* Ba₁₃Sn₈Si₆As₂₂ (I4̄2m): r2SCAN+rVV10 atomic volume 29 Å³ per atom; vs observed: volume = 29.01 Å³/atom (296 K, diffraction)
* 2H-WS2 (P63/mmc), at 3 GPa: GFN1-xTB (tight binding) atomic volume 16 Å³ per atom; vs observed: WS2 (P63/mmc) at ambient pressure: volume = 17.68 Å³/atom (diffraction)
* TiPdSi (P6₃mc): r2SCAN atomic volume 15 Å³ per atom
* CsYZnS₃ (Cmcm): r2SCAN+rVV10 atomic volume 27 Å³ per atom